Compound & Symmetry & System & Functional & Smallest direct quasiparticle gap from G0W0 on top of r2SCAN [eV] & Direct QP gap minus fundamental QP gap (G_0W_0 from r2SCAN) [eV] & observed \\
\hline
Ca3C3Cl2 & Cmcm & - & G₀W₀@r²SCAN & 2.82 & 0.06 & - \\
RbAs & P2_12_12_1 & start: r²SCAN & G₀W₀@r²SCAN & 1.67 & 0.00 & - \\
Sn2P2S6 & R-3 & start: r²SCAN & G₀W₀@r²SCAN & 2.65 & 0.27 & - \\
orthorhombic Y2TiO5 & - & start: r²SCAN & G₀W₀@r²SCAN & 5.97 & 0.18 & - \\
CaGeSe2 & R-3m & - & G₀W₀@r²SCAN & 2.16 & 0.00 & - \\
Sr3MgGe2O8 & C2/c & start: r²SCAN & G₀W₀@r²SCAN & 6.72 & 0.00 & - \\
HfNCl & R-3m & start: r²SCAN & G₀W₀@r²SCAN & 3.82 & 0.30 & smallest direct gap = 4.0 eV (powder, optical spectroscopy) \\
vacancy-ordered double perovskite Rb2TiI6 & - & start: r²SCAN & G₀W₀@r²SCAN & 2.19 & 0.00 & - \\
Al3BC & P6_3/mmc & - & G₀W₀@r²SCAN & 2.39 & 1.31 & - \\
Li4TiS3Br2 & Imm2 & - & G₀W₀@r²SCAN & 2.72 & 0.00 & - \\
CsLuZnTe3 & Cmcm & start: r²SCAN & G₀W₀@r²SCAN & 2.65 & 0.00 & - \\
Be2BO2(BO3) & Ima2 & start: r²SCAN & G₀W₀@r²SCAN & 9.27 & 0.31 & - \\
Cs2NaYCl6 & Fm-3m & - & G₀W₀@r²SCAN & 8.46 & 0.00 & - \\
Cs2NaP & P6_3/mmc & - & G₀W₀@r²SCAN & 1.29 & 0.07 & - \\
B9O & C2/m & start: r²SCAN & G₀W₀@r²SCAN & 3.66 & 0.14 & - \\
HfZr2Se4S2 & P-3m1 & start: r²SCAN & G₀W₀@r²SCAN & 2.03 & 0.63 & - \\
KNaNb2O6 & Cm & - & G₀W₀@r²SCAN & 3.82 & 0.32 & - \\